TbDy2YN4 [P2/m, no. 10] / r2SCAN (remark: 4f levels left out) / convex hull distance ΔE_hull: 1 meV/atom / crystal density: 8.88 g/cc
gurimite (Ba3V2O8), -0.5% biaxial strain in the (0001) plane / HSE06 / cell volume per atom: 15.8 Å3/atom [experiment: unstrained Ba3V2O8 (R-3m): volume 15.79 Å³/atom (diffraction)]
CuGaMoO5 [Pbcn, no. 60] / r2SCAN / crystal density: 5.75 g/cc / decomposition energy (negative if stable): 35 meV/atom / cohesive energy: 5.08 eV/atom
Al (001)/MoSi2 (101) (molybdenum disilicide structure) / r2SCAN+rVV10 / interface separation energy: 2.53 J/m² / work of adhesion (limited to the metal's work of cohesion): 2.39 J/m² / Young–Dupré contact angle: 0 ° / interface spacing: 1.67 Å
Zr3Pd4Bi2Sb2 [I-42m, no. 121] / r2SCAN / elastic tensor component C11: 150 GPa / elastic tensor component C12: 84.2 GPa / elastic tensor component C13: 83.5 GPa / elastic tensor component C33: 152 GPa / elastic tensor component C44: 47.1 GPa / elastic tensor component C66: 52.9 GPa
IrAsP [P21/c, no. 14] / r2SCAN / shortest As–P bond length: 2.35 Å / shortest Ir–P bond length: 2.40 Å
MgIn2GeN4 [I-42m, no. 121], on the lattice of MgIn2SnN4 / r2SCAN (remark: without LO-TO splitting) / highest phonon wavenumber at q = 0 (without LO–TO splitting): 623 cm⁻¹
AlCl3·6H2O [R-3c] / r2SCAN+rVV10 / shortest O–H bond length: 0.99 Å / shortest Al–O bond length: 1.88 Å / shortest H–Cl bond length: 2.02 Å
Zr2ZnSi [P21/m, no. 11] / r2SCAN / number of electrons in occupied 4d states per Zr atom: 3.2 / occupied Zr 4d band center relative to the Fermi level: -1.59 eV / number of electrons in occupied 3d states per Zn atom: 9.9 / occupied Zn 3d band center relative to the Fermi level: -7.26 eV / number of electrons in occupied 3p states per Si atom: 3.3 / occupied Si 3p band center relative to the Fermi level: -2.76 eV
La3Sb2Te [Immm, no. 71] / Meep, on r2SCAN+rVV10 / wire-grid extinction ratio (ER) at λ = 248 nm: 34.2 dB / WGP transmission T (λ = 248 nm): 44 %
RbIBrF [R3m, no. 160] / HSE06 / calculated smallest direct band-gap energy Eg,dir: 3.00 eV / calculated band gap in the presence of spin-orbit coupling: 2.67 eV / calculated direct band gap with SOC: 2.72 eV
NbAgIn2 [P4/mmm, no. 123] / PBEsol / bulk modulus B0: 121 GPa
ZnC2O4·4H2O [P3121, no. 152] / r2SCAN+rVV10 / in-plane (ab) electron effective mass: 33 m0 / electron effective mass along c: 5.7 m0
Li7Ni2N3 [P-3m1, no. 164] / r2SCAN / shear elastic modulus: 39 GPa / Young's modulus (Y): 97 GPa
Ra2Am(BO3)2 [C2/m] / r2SCAN / Js: 0.48 T / spin polarisation at the Fermi level: 97 %
CsTi2Br7 [P21/m, no. 11] / r2SCAN+U+rVV10 / electron band mass: 15.00 m0